tetragonal hafnium oxide (100) on top of pyrochlore lutetium stannate (110) was studied in r²SCAN+rVV10, where its work of separation equals 2.05 J/m², its shortest distance across equals 2.02 Å and its interface dipole equals -0.122 eV. Within DFT-r2SCAN, Sc4VRu5 (P4/mmm) is found to have a reflectance (450 nm) of 51 %, a reflectance (550 nm) of 53 %, a reflectance (633 nm) of 53 % and a reflectance (650 nm) of 53 %. Within DFT-HSE06, the Pb2PdCl6(001) surface (P21/c) (12.1 Å thick film) is found to have a calculated smallest direct gap of 3.080 eV. Within G0W0 with spin-orbit coupling, Ga3AlN4 (Pmn21) is found to have a calculated band gap of 4.2 eV. In the lab, Ga3AlN4 (alloy, P63mc) shows a band gap of 3.95 eV (film, 106 nm, 300 K, spectroscopic ellipsometry). Within a dielectric-dependent hybrid + SOC, a lanthanum scandate/La0.5Y0.5Sc0.5In0.5O3 heterostructure on a (001) KTaO3 substrate is found to have a hole barrier from the first layer into the second of 0.008 eV, a calculated first layer's gap of 6.200 eV and a calculated second layer's gap of 6.422 eV. LiMgInF6 (P42nm) was studied in r²SCAN + SOC, where its valence spin splitting equals 0.00 meV and its conduction spin splitting equals 0.00 meV. CaRhSb2 (P4/nmm) was studied in DFT-r2SCAN, where its unscreened plasma energy of free electrons equals 5.26 eV, its least unscreened plasma energy over polarisations equals 1.43 eV, its lowest plasmon equals 14.45 eV, its plasmonic quality −ε1/ε2 at 633 nm equals 0.33, its sunlight absorbed by an opaque piece equals 37 % and its daylight through a 10 nm film equals 33 %. Within r²SCAN+rVV10 with HSE06 band edges, a Se-on-Te antisite in ordered Sr0.5Ca0.5Te0.5Se0.5 (R3m) (Δμ at the growth limit of lowest defect ΔH_f) is found to have a formation energy with Fermi level at valence band top (charge 0) of 0.02 eV. Within DFT-r2SCAN, Mg3Pd12Ag (P4/mmm) is found to have a plasma frequency of 5.20 eV, a rms Fermi velocity of 4.05 ×10⁵ m/s, a resistivity times mean free path of 9.24 ×10⁻¹⁶ Ω m², a lowest plasma frequency of 5.03 eV, a highest plasma frequency of 5.29 eV and a resistivity times mean free path along best axis of 9.01 ×10⁻¹⁶ Ω m². Interstitial Cr in zinc-blende GeSi (F-43m) was studied in r²SCAN with HSE06 band edges, where its transition level above valence band (+1/0) equals 1.00 eV and its transition level below conduction band (+1/0) equals 0.10 eV. Ba2RuCuN (P4/mmm) was studied in DFT-r2SCAN, where its density of states within about 0.2 eV of the Fermi level equals 0.366 states/eV per atom. Within r²SCAN+U, Ba4Mn3ZrO12 (R-3m) is found to have a rms displacement at 298 K (Ba, c) of 0.089 Å, a rms displacement at 298 K (Ba, perpendicular to c) of 0.076 Å, a rms displacement at 298 K (Mn, c) of 0.055 Å, a rms displacement at 298 K (Mn, perpendicular to c) of 0.058 Å, a rms displacement at 298 K (Zr, c) of 0.056 Å and a rms displacement at 298 K (Zr, perpendicular to c) of 0.056 Å. CaHgSn (P63mc) was studied in DFT-r2SCAN, where its states at the Fermi level equals 0.12 per eV per atom. CuAlTe2 (Pm) was studied in DFT-HSE06, where its calculated layer band gap equals 1.99 eV. Ca2Al2GeO7 (P-421m) was studied in DFT-r2SCAN, where its calculated band gap equals 4.5 eV. LaAc5P6 (C2/m) was studied in r²SCAN+rVV10, where its mean Bader basin volume (La) equals 23.1 Å³, its mean Bader basin volume (Ac) equals 26.1 Å³ and its mean Bader basin volume (P) equals 35.5 Å³. Within DFT-r2SCAN, PbBi2Nb2O9 (Cmc21) is found to have a rms displacement at 298 K (Nb, a) of 0.081 Å, a rms displacement at 298 K (Nb, b) of 0.063 Å, a rms displacement at 298 K (Nb, c) of 0.063 Å, a rms displacement at 298 K (O, a) of 0.102 Å, a rms displacement at 298 K (O, b) of 0.101 Å and a rms displacement at 298 K (O, c) of 0.095 Å. Within rev-vdW-DF2, ordered Hf0.5Ti0.5S3 (P-1) is found to have a volume of 19 Å³ per atom. Within a dielectric-dependent hybrid + SOC, KNbO3/K0.5Ag0.5Nb0.25Sb0.75O3 on K0.5Ag0.5Nb0.25Sb0.75O3(001) is found to have a hole barrier from the first layer into the second of -0.119 eV, a calculated first layer's gap of 2.945 eV and a calculated second layer's gap of 2.837 eV. NbNiIrGa (I-4m2) was studied in r²SCAN + SOC, where its spin magnetisation equals 0.20 T. Neutral interstitial P in In7P6Sb (R3m) (supercell of 42 atoms) was studied in DFT-HSE06, where its calculated gap between filled and empty levels equals 0.000 eV. Ca2GeB2O7 (P-421m) (at 300 K) was studied in DFT-r2SCAN, where its lattice thermal conductivity (a) equals 7.6 W/(m K), its lattice thermal conductivity (b) equals 7.6 W/(m K) and its lattice thermal conductivity (c) equals 6.2 W/(m K). the CuPtSb(001) surface (Cmce) (6.4 Å thick film) was studied in DFT-HSE06 (remark: doubtful: it includes the strain energy of another functional's geometry), where its surface energy equals 1.2 J/m². Si on Ta's site in Sr3Ta6Si4O26 (P-62m) was studied in r²SCAN with HSE06 band edges (remark: further charges may be stable), where its zero phonon line (electron capture at charge 0) equals 3.10 eV, its relaxation energy (electron capture at charge 0) equals 1.65 eV, its mean phonon energy (electron capture at charge 0) equals 61 meV, its lower bound on the Huang Rhys factor (electron capture at charge 0) equals 27.1, its classical barrier to nonradiative capture (electron capture at charge 0) equals 0.32 eV and its emission peak if radiative (electron capture at charge 0) equals 1.45 eV. FePd3Pt2 (Cmmm) was studied in DFT-r2SCAN, where its mean interband ε2 from 800 to 2500 nm equals 59. ZrRu2Sn (Fm-3m) (-0.5% biaxial strain in the (001) plane) was studied in rev-vdW-DF2, where its lowest optical phonon at the zone centre (negative if imaginary) equals 182.4 cm⁻¹. RbCl4F (C2/c) was studied in DFT-HSE06, where its calculated band gap equals 3.7 eV. the Ba5Mo2O10(010) surface (Cc) (terminated by half a plane of Ba4O2, with O beneath, from the bulk band edges) was studied in DFT-HSE06, where its surface electron affinity equals 0.5 eV. Within r²SCAN+rVV10, ScTe4 (P4/mcc) is found to have a unscreened plasma energy of free electrons of 2.99 eV, a least unscreened plasma energy over polarisations of 0.76 eV, a lowest plasmon of 16.72 eV, a sunlight absorbed by an opaque piece of 55 %, a daylight through a 10 nm film of 25 % and a width of hyperbolic range of 0.19 eV. chalcopyrite zinc tin antimonide (100) on top of tetragonal HgCdTe2(001) [zincblende (100)] was studied in r²SCAN+rVV10, where its work of separation equals 0.98 J/m² and its shortest distance across equals 2.65 Å. Within DFT-r2SCAN, Sr3MgGa3 (Cmcm) is found to have an electrons per atom (filled shells, Ga 4s) of 1.5, a band centre from the Fermi level (filled shells, Ga 4s) of -5.88 eV, an electrons per atom (filled shells, Ga 4p) of 3.0 and a band centre from the Fermi level (filled shells, Ga 4p) of -1.52 eV. Within DFT-r2SCAN, V2Mo2C3 (I4/mmm) is found to have a shear modulus of 189 GPa and a Young's modulus of 469 GPa.